DFT results

In2MgN2 (space group #166) / r2SCAN meta-GGA / electron Frohlich coupling: 0.286 / electron polaron binding: 18 meV / electron polaron mass: 0.095 m_e / hole Frohlich coupling: 0.946 / hole polaron binding: 61 meV / hole polaron mass: 0.76 m_e
Os3MnTi2 (space group #164) / r2SCAN meta-GGA / largest atomic moment: 3.42 μB / magnetisation: 0.45 T / size of the spin polarisation at Fermi level: 63 % / lead of parallel spins over the best other order: 31.6 meV per magnetic atom
Cd4Be2STe5 (space group P3m1) / DFT (PBEsol) (remark: without LO-TO splitting) / top optical phonon: 504 cm⁻¹
Ti3Pt2Ga (space group P4/mmm) / DFT (PBEsol) / lowest optical phonon at the zone centre (negative if imaginary): 68.86 cm⁻¹ / resistivity from phonons at 300 K (in the basal plane): 27.07 μΩ cm / resistivity from phonons at 300 K (along c): 25.94 μΩ cm / electron-phonon coupling constant λ: 0.456 / electrons' mean free path at 300 K: 3.634 nm
Sn3PbTe4 (space group #65), In_Sn defect (site 1 of 2), site fraction 1/12 / DFT (PBEsol) / substitution energy: 0.2 eV
ZnIrFeV (space group #216) / r2SCAN meta-GGA / energy of formation: -0.3 eV per atom
KZn2BO3Cl2 (space group #155), H_i defect / HSE06 hybrid DFT / transition level above valence band (+1/-1): 3.84 eV / transition level below conduction band (+1/-1): 1.74 eV
Ca5Sb2Te2 (space group #64), temperature: 300 K / r²SCAN+rVV10 / lattice thermal conductivity within one 100 nm grain (a): 0.87 W/(m K) / lattice thermal conductivity within one 100 nm grain (b): 0.79 W/(m K) / lattice thermal conductivity within one 100 nm grain (c): 0.93 W/(m K)
InBPSb (space group #160) / DFT (PBEsol) / bulk modulus: 55 GPa
(010) Sn2CaSrO6 surface (space group #31), top layer 2 O, then SrO / r2SCAN meta-GGA / outer atoms move out from slab middle (O): -0.21 Å
K2NiF4-type Cs2CdCl4 (space group I4/mmm) / r²SCAN+rVV10 / calculated band gap: 3.8 eV [experiment: Cs2CdCl4 (Ruddlesden-Popper n=1, I4/mmm): optical gap 4.91 eV (nanostructure, 11 nm, diffuse reflectance UV-vis)]
NbKCsF6 (space group #163) / HSE06 hybrid DFT / sizes of the largest moments within atomic spheres (Nb): 0.50 μB
Rb3Ta(O2)4 (space group I-42m) / r2SCAN meta-GGA / elastic constant (C11): 78.1 GPa / elastic constant (C12): 25.5 GPa / elastic constant (C13): 16.0 GPa / elastic constant (C33): 48.7 GPa / elastic constant (C44): 10.9 GPa / elastic constant (C66): 13.3 GPa
NiMgAs (space group F-43m) / WC / calculated band gap: 0.0 eV
Bi2Ca2Ba (space group #164) / HSE06+SOC / undoped conductivity over relaxation time (600 K): 7e-05 ×10¹⁸ per Ω m s / undoped conductivity over relaxation time (900 K): 0.0066 ×10¹⁸ per Ω m s
Al8CoSc2 (space group #123) / r2SCAN meta-GGA / permittivity at 633 nm (ε1): 6.7 / permittivity at 633 nm (ε2): 26
Cu8Co4Fe (space group #12), external pressure of 8 GPa / HSE06 hybrid DFT / calculated band gap: 0.0 eV
Nb2MgSe4 (space group #12) / r2SCAN meta-GGA / energy above hull: 35 meV/atom / cohesive energy: 4.66 eV/atom / density: 5.98 g/cm³
HfB2/GaSb (100) metal-semiconductor junction / r2SCAN meta-GGA / interface energy: 2.31 J/m²
CoZr2Si (space group #11) / r2SCAN meta-GGA / field gradient Vzz (Co): 3.78 ×10²¹ V/m² / field gradient's asymmetry (Co): 0.46 / quadrupole coupling size (Co): 38.4 MHz / highest NQR line (Co): 8.04 MHz / field gradient Vzz (Si): 1.43 ×10²¹ V/m² / field gradient's asymmetry (Si): 0.62
Y4ZnS3 (space group R-3m), spin-orbit: if heavy / r2SCAN meta-GGA / logarithmic mean energy of the phonons that couple: 15.7 meV / London penetration depth without defects in r2SCAN, with any correction for spin-orbit coupling: 71 nm / coherence length without defects in r2SCAN, with any correction for spin-orbit coupling: 221 nm / spread of the superconducting gap over the Fermi surface in r2SCAN, with any correction for spin-orbit coupling: 41 % / product of λ and the phonons' mean square energy in r2SCAN, with any correction for spin-orbit coupling: 205 meV²
Cd3Zn2Te5 (space group I-4m2) / DFT (PBEsol) / elastic Debye temperature: 180.4 K
GaHf4C2As (space group #187) / r2SCAN meta-GGA / nearest neighbours (Hf–C): 2.30 Å / nearest neighbours (Hf–As): 2.72 Å / nearest neighbours (Hf–Ga): 2.92 Å
LiGdO2 (space group Pnma) / r2SCAN meta-GGA / bulk modulus: 119 GPa